DFT results

With HSE06, we obtain for MnO5Se [C2/c, monoclinic] a calculated energy band gap of 1.91 eV. Calculations on ZnAuZrMg [F-43m, cubic] with HSE06 yield a calculated energy band gap of 0.00 eV. With HSE06, we obtain for YFrTe2 [R-3m, rhombohedral] a calculated energy band gap of 1.94 eV. With HSE06, we obtain for the (10-11) Ca2BaP2 surface [P-3m1, trigonal] (thickness t = 10.8 Å) a calculated energy band gap of 2.12 eV. With HSE06, we obtain for the (100) surface of CsKS [P4/nmm] (12.6 Å film) a calculated energy band gap of 2.42 eV. Calculations on Hf2SnSiO8 [C2/m, monoclinic] with M05-2X yield a calculated energy band gap of 7.32 eV. Calculations on CuPt4Nb5 [P4/mmm, tetragonal] with PBEsol yield a calculated energy band gap of 0.00 eV. With DD-r²SCANH with spin-orbit coupling, we obtain for ZnCuAgSiTe4 [I-4, tetragonal] a calculated energy band gap of 0.76 eV. With HSE06, we obtain for Sr2CuPdO4 [P4/mmm] a calculated energy band gap of 1.78 eV. Calculations on BeCdSSe [P3m1, trigonal] with HSE06 yield a calculated energy band gap of 2.74 eV. In the lab, KH3Se2O6 (Pbcn) shows an optical gap of 4.9 eV (single crystal, 298 K, approximate value, optical absorption edge). Calculations on KH3Se2O6 [Pbcn] with HSE06 yield a calculated energy band gap of 6.08 eV. Calculations on Al3IrCo2 [P4/mmm, tetragonal] with r2SCAN yield a calculated energy band gap of 0.00 eV. Calculations on Hg6Sr2RaAs6 [P-31m, trigonal] with MS0 yield a calculated energy band gap of 0.00 eV. Calculations on Pb5HgS6 [P-3m1] with HSE06 yield a calculated energy band gap of 0.98 eV. With r²SCAN+rVV10, we obtain for Pb15TiO17 [Pmm2] a calculated energy band gap of 1.53 eV. With HSE06, we obtain for InAg2Bi [Pmmn] a calculated energy band gap of 0.00 eV. Calculations on Ga3AgFe2 [P4/mmm, tetragonal] (AFM, alternating (110) planes) with PBEsol yield a calculated energy band gap of 0.00 eV. Calculations on Zn2MgS3 [P3m1, trigonal] (keeping the MgZn2Se3 lattice) with HSE06 yield a calculated energy band gap of 2.87 eV. Calculations on GaSmSrO4 [Pna21, orthorhombic] with HSE06 (remark: 4f levels left out) yield a calculated energy band gap of 5.41 eV. With HSE06, we obtain for MnGe2O6 [Pnnm, orthorhombic] a calculated energy band gap of 2.98 eV. Calculations on Pu2F5 [C2/c, monoclinic] with HSE06 yield a calculated energy band gap of 1.52 eV. As measured, PtCs2Br6 (Fm-3m) has an optical gap of 1.88 eV (powder). With RS-DDH, we obtain for vacancy-ordered double perovskite PtCs2Br6 a calculated energy band gap of 3.16 eV. Calculations on olivine-type Mg2SiSe4 with G0W0 with spin-orbit coupling yield a calculated energy band gap of 3.84 eV. With HSE06+D3(BJ), we obtain for C5H4P2O3Te2 [P-1] a calculated energy band gap of 1.84 eV.